DFT results

Formula & Symmetry & Case & Method & Remark & Result & experimental value \\
\hline
orthorhombic YPtAl3 & Pnma, No. 62 & - & r2SCAN meta-GGA & - & formation enthalpy -0.88 eV per atom & - \\
hexagonal HfFeP & P-62m, No. 189 & - & r2SCAN meta-GGA & - & computed band gap 0.00 eV & - \\
BaCaLa2O2F6 & P4mm & - & r²SCAN, from the elastic constants & - & polycrystalline P-wave velocity VP 5.33 km/s; vt (polycrystal) 2.80 km/s; elastic Debye temperature 365 K & - \\
monoclinic Ag2In2Te3Se & C2, No. 5 & T/K = 300 & r²SCAN+rVV10 & - & lattice thermal conductivity 1.1 W m-1 K-1; phonon thermal conductivity of the isotopically pure crystal 1.1 W m-1 K-1; lattice contribution to the thermal conductivity with 100 nm grains 0.73 W m-1 K-1; lattice thermal diffusivity (D_lat) 0.86 mm²/s; CV/V 1.26 MJ/(m³ K); heat-capacity-weighted mean anharmonic linewidth relative to frequency (%) 6.1 & - \\
trigonal Hf6N2O & P-31m, No. 162 & external pressure of 5 GPa & r2SCAN meta-GGA & without LO-TO splitting & highest Γ-point phonon frequency 541 cm⁻¹ & - \\
tetragonal NaInGeSe4 & I-4, No. 82 & - & r²SCAN+rVV10 & - & volume 27.5 Å³ per atom & - \\
CsPrS2 & R-3m & Zr on Pr's site, in the growth that favours it most & r²SCAN+rVV10 with HSE06 band edges & further charges may be stable & formation energy in the +1 charge state with the Fermi level at the valence band maximum -1.93 eV; formation energy in the 0 charge state with the Fermi level at the valence band maximum 0.74 eV; formation energy in the -1 charge state with the Fermi level at the valence band maximum 4.19 eV & - \\
monoclinic Na2Cr3Te2Se4 & C2/m, No. 12 & - & r2SCAN meta-GGA & - & DOS(EF) (with SOC) 0.26 per eV per atom & - \\
(10-11)-oriented hexagonal RuOs surface & P-6m2, No. 187 & - & r2SCAN meta-GGA & - & E_surf 3.46 J/m^2 & - \\
monoclinic Mg2Fe3O8 & C2/m, No. 12 & - & r²SCAN+U & - & D(EF) 0.17 per eV per atom & - \\
orthorhombic AuCuS & Cmcm, No. 63 & - & r2SCAN meta-GGA & - & formation enthalpy -0.16 eV per atom & - \\
rhombohedral K2Cd(TeO3)2 & R-3m, No. 166 & - & r2SCAN meta-GGA & - & in-plane (ab) electron effective mass 1.5 m_e; c-axis electron effective mass 18 m_e & - \\
triclinic FeGe(OH)6 & P1, No. 1 & - & r²SCAN+U & - & volume 7.6 Å³ per atom & - \\
Cs2RhBr4F2 & I4/mmm & - & r²SCAN+rVV10 & - & computed band gap 0.17 eV & - \\
monoclinic CdSn2O2BrCl & Cm, No. 8 & - & r²SCAN+rVV10 & - & computed Eg^dir (with SOC) 2.45 eV & - \\
monoclinic LiN3 & C2/m, No. 12 & - & AM05, Reuss's bound, as under hydrostatic pressure & - & K0 24 GPa & bulk modulus 19.1 GPa (equation of state) \\